Co4Nb2O9 in P-3c1 by revPBE => spin moment of Co 2.45 μB; vs measured: ordered moment = 3 μB (for Co, 4.2 K)
CoPS3 in C2/m, no. 12 by rev-vdW-DF2 => spin moment of Co 0.00 μB; vs measured: ordered moment = 3.5 μB (monoclinic layered, single crystal, for Co, 10 K, single-crystal neutron diffraction)
Co2TiSi in Fm-3m, no. 225 by OFR2 => spin moment of Co 1.05 μB, spin moment of Ti 0.01 μB